Crystal & Space group & Case & Functional & Remark & Result & expt. \\
\hline
Cu$_{2}$CrSiSe$_{4}$ & Pmn2$_{1}$ & +3.6% isotropic strain within the (100) plane & PBEsol+DMFT & - & largest screened d-shell local moment in the paramagnetic phase 4.514 μ_B; maximum instantaneous local moment of a d shell 4.574 μ_B & - \\
CaAg$_{2}$Ga$_{3}$ & C2/m & - & DFT (r2SCAN) & - & principal EFG component V$_{zz}$ at the Ca site 1.31 ×10²¹ V/m²; EFG asymmetry parameter η at the Ca site 0.76; Ca quadrupolar coupling constant C$_{Q}$ (absolute value) 1.30 MHz; highest zero-field quadrupole resonance frequency of the Ca nuclei 0.260 MHz & - \\
molybdenum dinitride & P$\bar{6}$m2 & (10$\bar{1}$2)-oriented surface, outermost layer N, subsurface MoN, from the bulk band edges & DFT (r2SCAN) & - & surface electron affinity χ 4.22 eV & - \\
Tm$_{2}$Cu(SO$_{4}$)$_{2}$(TeO$_{3}$)$_{2}$ & P$\bar{1}$ & - & DFT (r2SCAN) & - & root mean square displacement (RMSD) of O along the crystallographic a axis at 298 K 0.102 Å; root-mean-square displacement of oxygen atoms along b at 298 K 0.102 Å; rms displacement of O along c at 298 K 0.101 Å & - \\
NpPu$_{2}$F$_{8}$ & C2/m & - & DFT (r2SCAN) & - & abs(m$_{spin}$) on Np (SOC) 3.40 μ_B; abs(m$_{spin}$) on Pu (SOC) 4.69 μ_B; net spin magnetic moment including spin–orbit interaction 14.61 μB per formula unit & - \\
Pd$_{5}$InSe$_{2}$ & I4/mmm & - & r2SCAN+rVV10 & metallic, and in good metals electrons carry most of the heat & Pugh ratio (K/G) 1.97; longitudinal wave velocity 3.30 km s⁻¹; v$_{t}$ 1.81 km s⁻¹; average sound velocity 2.02 km s⁻¹; T$_{Debye}$ 229 K; minimum lattice thermal conductivity κ$_{min}$ 0.56 W/(m K) & - \\
Tl2Ge2S5 & C2/c & - & r2SCAN+rVV10 & - & average volume per atom 26.0 A^3/atom & volume = 26.24 Å³/atom (diffraction) \\
BaCe(AsO$_{4}$)$_{2}$ & P$\bar{3}$ & - & DFT (r2SCAN) & - & formation enthalpy -2.33 eV per atom & - \\
PtSiSb & Pbca & calculated at 600 K & DFT (r2SCAN) & - & cubic-to-harmonic force ratio in percent at classical thermal displacements 21; percent 4-phonon contribution to τ⁻¹ of heat-carrying phonons 6; Wigner coherence term as a percentage of total κ$_{L}$ 2 & - \\
thallium tantalum selenide & I$\bar{4}$3m & conduction electrons & r2SCAN + SOC & - & thermoelectric power (TEP) at 900 K with doping of 1e+18 per cubic centimetre -715 μV/K; thermoelectric power (TEP) at 900 K with doping of 1e+19 per cubic centimetre -517 μV/K; thermoelectric power (TEP) at 900 K with doping of 1e+20 per cubic centimetre -324 μV/K; thermoelectric power (TEP) at 900 K with doping of 1e+21 per cubic centimetre -151 μV/K & - \\
Sc$_{2}$Hf & C2/m & - & DFT (r2SCAN) & - & D(E$_{F}$) 0.75 per eV per atom & - \\
Hf$_{3}$MoC$_{2}$Si$_{2}$ & P3m1 & neutral silicon monovacancy (next to 3 Hf and 3 Mo), 32-site supercell, all Δμ = 0 relative to the elemental phases & PET-OMat-S (machine-learned potential) & - & defect formation enthalpy ΔH$_{f}$ 1.86 eV & - \\
Rb$_{2}$K$_{3}$AgBr$_{6}$ & C2/m & - & r2SCAN + SOC & - & valence-band spin-splitting energy 0.00 meV; spin-splitting parameter α of the valence band 0.00 eV Å; spin splitting of the conduction band 0.00 meV; SOC-induced spin-splitting parameter α (conduction band) 0.00 eV Å & - \\
Sc$_{4}$Ir$_{3}$Ga & P4/mmm & - & DFT (r2SCAN) & - & principal EFG component V$_{zz}$ at the Sc site 1.54 ×10²¹ V/m²; EFG asymmetry parameter η at the Sc site 0.98; Sc quadrupolar coupling constant C$_{Q}$ (absolute value) 8.22 MHz; highest zero-field quadrupole resonance frequency of the Sc nuclei 1.58 MHz; principal EFG component V$_{zz}$ at the Ga site 0.11 ×10²¹ V/m²; EFG asymmetry parameter η at the Ga site 0.00 & - \\
orthorhombic Sr$_{2}$Nb$_{2}$O$_{7}$(010) contacted by cubic RuAl(100) & - & - & r2SCAN+rVV10 with HSE06 band edges & this method failed a lab check: a barrier's change between two metals on one substrate & Schottky barrier height for electrons -0.07 eV; Schottky barrier height for holes 4.12 eV & - \\
Cs$_{2}$HI & R$\bar{3}$m & - & r2SCAN+rVV10 shifted to the HSE06 gap & - & photon energy at which the direct absorption coefficient reaches 1 μm⁻¹ 4.08 eV; calculated blueshift of the absorption onset from the bandgap 0.11 eV; photon energy at which the direct absorption coefficient reaches 10 μm⁻¹ 4.49 eV; optical absorption coefficient for vertical transitions at a wavelength of 589 nm 0.00 per μm; ideal PCE at 0.5 μm absorber thickness (direct transitions only) 0.0 % & - \\
KCr(C$_{2}$O$_{4}$)$_{2}$·2H$_{2}$O & C2/m & - & r2SCAN+U & - & electron effective mass for density of states calculations 6.8 m_0; effective DOS N$_{c}$ (T = 300 K) 4.5e+20 cm⁻³; gap to the next-higher conduction band in the same spin channel 0.01 eV; exchange splitting between the conduction band minima of the two spin channels 0.07 eV; m$_{h}$ 7.1 m_0; hole density-of-states effective mass 7.5 m_0 & - \\
Ra2YbSnO6 & Fm-3m & - & DFT (r2SCAN) & - & free-carrier plasma frequency 0.45 eV; root-mean-square Fermi velocity 0.80 ×10⁵ m/s; bulk resistivity × electron mean free path 208 ×10⁻¹⁶ Ω m² & - \\
RbMnSn$_{2}$Br$_{8}$ & P$\bar{1}$ & - & r2SCAN+U+rVV10 & - & D(E$_{F}$) 0.16 per eV per atom & - \\
MgAuBi & F-43m & - & r2SCAN+rVV10 & - & formation enthalpy -0.33 eV per atom & - \\
HoCu4Ag & F-43m, #216 & - & DFT (r2SCAN) & - & average atomic basin volume of holmium from Bader analysis 14.8 Å³; average atomic basin volume of copper from Bader analysis 13.6 Å³; average atomic basin volume of silver from Bader analysis 18.7 Å³ & - \\
Ti$_{8}$C$_{5}$ & R$\bar{3}$m & - & DFT (r2SCAN) & - & density ρ 4.58 g/cm^3; decomposition energy (negative if stable) 21 meV atom⁻¹; atomisation energy per atom 6.66 eV per atom; N(E$_{F}$) 0.34 per eV per atom & - \\
BaMg$_{2}$Sb$_{2}$ & P$\bar{3}$m1 & erbium-on-barium substitution & r2SCAN+rVV10 with HSE06 band edges & 4f levels left out & (+1/0) donor level above the valence band 1.34 eV; (+1/0) donor level below the conduction band 0.02 eV & - \\
Na$_{2}$PdS$_{2}$ & Cmc2$_{1}$ & (001)-oriented surface & r2SCAN+rVV10 & - & surface energy per unit area 0.41 J m⁻² & - \\